Calculations on C8H12Cl2N6O4 (C2/c) with r2SCAN+rVV10 yield an energy above hull of 182 meV/atom, a cohesive energy of 4.58 eV/atom and a density of 1.88 g/cm³.
With r2SCAN+U, we obtain for monoclinic Ag2CuPt2O6 (C2/m, No. 12) an energy above hull of 12 meV/atom, a density of 8.25 g/cm³ and a formation energy with spin-orbit coupling of -0.612 eV/atom.
As measured, NiTe6O13 (R-3) has a formation enthalpy of -2198 kJ/mol, or -1.139 eV per atom (at 298 K, by acid-solution calorimetry). With r2SCAN+U, we obtain for rhombohedral NiTe6O13 (R-3, No. 148) an energy above hull of 7 meV/atom, a density of 6.01 g/cm³ and a formation energy with spin-orbit coupling of -1.153 eV/atom.
Calculations on tetragonal SrCdCl4 (I41/a, No. 88) with r2SCAN+rVV10 yield an energy above hull of 22 meV/atom, a cohesive energy of 3.58 eV/atom and a density of 3.55 g/cm³.
With r2SCAN, we obtain for tetragonal Sr2Ca2P2O (I4/mmm, No. 139) an energy above hull of 0.0 meV/atom, a cohesive energy of 4.41 eV/atom and a density of 3.37 g/cm³.
Calculations on triclinic Ag3SbF12 (P-1, No. 2) with r2SCAN yield an energy above hull of 2 meV/atom, a cohesive energy of 3.08 eV/atom, a density of 4.74 g/cm³ and a formation energy with spin-orbit coupling of -1.725 eV/atom.
Calculations on Pb5InBr11 (C2/m) with r2SCAN+rVV10 yield an energy above hull of 82 meV/atom, a cohesive energy of 2.97 eV/atom, a density of 5.97 g/cm³ and a formation energy with spin-orbit coupling of -0.856 eV/atom.
With r2SCAN+U, we obtain for orthorhombic Zn3Mn2O7 (Cmc21, No. 36) an energy above hull of 80 meV/atom and a density of 6.05 g/cm³.